Computed values

- IrRuV₂ in No. 71: r²SCAN+SOC MAE/V 0.47 MJ/m³, MCA energy 0.079 meV per magnetic atom
- half-Heusler CoVGe: r2SCAN gravimetric heat capacity at constant volume (298 K) 0.364 J g⁻¹ K⁻¹
- MnFrAs in No. 129: r²SCAN+rVV10 Mn–As nearest-neighbor distance 2.60 Å, Fr–As nearest-neighbor distance 3.60 Å
- 2H-MoSe₂ in No. 194, Br_Se defect, Δμ at the growth limit of lowest defect ΔHf: r²SCAN+rVV10 with HSE06 band edges E_f(q = +1, EF = E_VBM) 0.41 eV, E_f(q = 0, EF = E_VBM) 1.44 eV, E_f(q = -1, EF = E_VBM) 2.75 eV
- Mg2ZrTi in P4mm: r2SCAN magnetic polarization J 0.015 T, spin polarization at the Fermi level 18 %
- (101̄) ZrHf₃O surface in No. 2: r2SCAN surface energy γ 2.07 J m-2
- CoTaSi in No. 62: r2SCAN computed bandgap 0.00 eV
- Ag5Br2F5 in P-1: r2SCAN hull distance 29 meV atom⁻¹, atomization energy per atom 2.77 eV/atom, ρ_calc 6.23 g/cm3
- Y4Au2In5 in P2/m: r2SCAN rigidity modulus 34.5 GPa, Young's modulus 88.6 GPa, Poisson's coefficient ν 0.28, ρ_calc 8.02 g/cm3, hydrostatic bulk modulus 65.4 GPa, A^U 0.86
- Zn₂Ag₃Ca₂ in No. 12: r2SCAN heat of formation -0.25 eV/atom
- MgSiO₃ in No. 14, +2% equibiaxial strain in (100): HSE06 (remark: doubtful: the cell isn't fully relaxed) computed bandgap 6.63 eV; vs measured: unstrained MgSiO3 (enstatite, Pbca): band gap 8.8 eV (300 K, normal-incidence specular reflectance)
- RuFeIr6 in P4/mmm: PBEsol mean density of states in a window of roughly ±0.4 eV centred on EF 1.007 states/eV per atom, maximum local spin moment 2.218 μB
- Cu2Al2Te3S in C2: r2SCAN (remark: signs depend on the cell's orientation) d14 (SHG) 15.9 pm/V, d23 (SHG) 12.9 pm/V, d22 (SHG) 12.5 pm/V, d16 (SHG) -4.16 pm/V
- MnCuO₂ in No. 12: r²SCAN+D3 (remark: in its own antiferromagnetic order) net magnetic moment μ 0.00 Bohr magnetons per atom
- Y3Cu2Ag3 in P-62m: r2SCAN hyperbolic window width 0.00 eV, mean imaginary dielectric constant ε₂ due to interband transitions at wavelengths of 800 to 2500 nm 44
- Mg₂SrN₂ in No. 164: r2SCAN static relative permittivity 15.9
- monoclinic HfO₂, Ca_Hf-Fᵢ complex: HSE06 (remark: Ca_Hf–F_i(-1) can rearrange into a lower defect; the host may rearrange around Ca_Hf–F_i(-1); Ca_Hf–F_i can rearrange into a lower defect; shallow levels aren't counted) maximum stable charge -1 e
- In₂CuAgTe₄ in No. 121, conduction electrons: r²SCAN+SOC (remark: The undoped crystal's own electrons and holes change the coefficient by 10 μV/K or more up to 10¹⁹ per cm³ at 600 K and up to 10¹⁹ at 900 K, and the second set's often at heavier doping and lower temperature too. Those values hang on the gap, and on giving electrons and holes the same relaxation time. r2SCAN usually makes a gap too narrow. HSE06 gives these bands a gap of 0.52 eV) peak τ-scaled power factor σS²/τ at 300 K 3.6 ×10¹⁰ W/(m K² s), peak τ-scaled power factor σS²/τ at 600 K 12 ×10¹⁰ W/(m K² s), peak τ-scaled power factor σS²/τ at 900 K 24 ×10¹⁰ W/(m K² s)
- BiGaHf2Ti4O16 in P2/c: r²SCAN+rVV10 ρ_calc 7.03 g/cm3, signed distance to the hull of all other phases (positive above) 32 meV atom⁻¹, atomization energy per atom 6.51 eV/atom
- α-SeO₂: LDA heat of formation -0.95 eV/atom; vs measured: formation enthalpy -226 kJ/mol, or -0.781 eV/atom
- Al₄FeV in No. 123: r2SCAN incompressibility 115 GPa
- C₄H₁₄F₄N₂Si in No. 14: r²SCAN+rVV10 atomic volume 7.8 Å3/atom; vs measured: volume 8.40 Å³/atom (150 K, diffraction)
- Ga₄AuPd₃Sr₂ in No. 115: r2SCAN (remark: metallic, and in good metals electrons carry most of the heat) bulk-to-shear modulus ratio 4.32, speed of sound (longitudinal) 3.75 km s⁻¹, shear wave velocity 1.58 km s⁻¹, Debye sound velocity vD 1.78 km s⁻¹, Debye temperature 194 K, κ_min 0.52 W m⁻¹ K⁻¹
- TiPt₂O₆ in No. 136, temperature: 300, grain: 50: Boltzmann equation in PET-MAD, on a structure that the potential relaxed and DFT didn't off-diagonal share of the lattice thermal conductivity at 300 K in an MLIP-based BTE calculation 1.10 %, four-phonon scattering fraction for heat-carrying phonons at 300 K (BTE, MLIP) 3.9 %, mean free path above which phonons carry half of the heat at 300 K (Boltzmann transport, machine-learned potential) 86.2 nm, a-axis lattice thermal conductivity at 300 K (BTE, machine-learned potential) 27.18 W m⁻¹ K⁻¹, lattice thermal conductivity along the b axis at 300 K from the Boltzmann transport equation with a machine-learning potential 27.18 W m⁻¹ K⁻¹, phonon thermal conductivity along the c axis at 300 K from the BTE with an ML potential 34.06 W m⁻¹ K⁻¹